First-principles data

At the r2SCAN meta-GGA level, TiIn2Ge (P63/mmc) shows a cell volume per atom of 21.5 Å³ per atom. According to MEAM (force field), Cu3Au-type PdCu3 (-2% [111] uniaxial strain) has a cell volume per atom of 12.0 Å³ per atom. Measurements on unstrained PdCu3 (Pm-3m) find a volume of 12.56 Å³/atom (diffraction). According to r²SCAN+rVV10, V2AgZn4Ga (P4/mmm) has a cell volume per atom of 14.4 Å³ per atom. According to r²SCAN+rVV10, TlPuGe2Br8 (P-1) has a cell volume per atom of 34.1 Å³ per atom.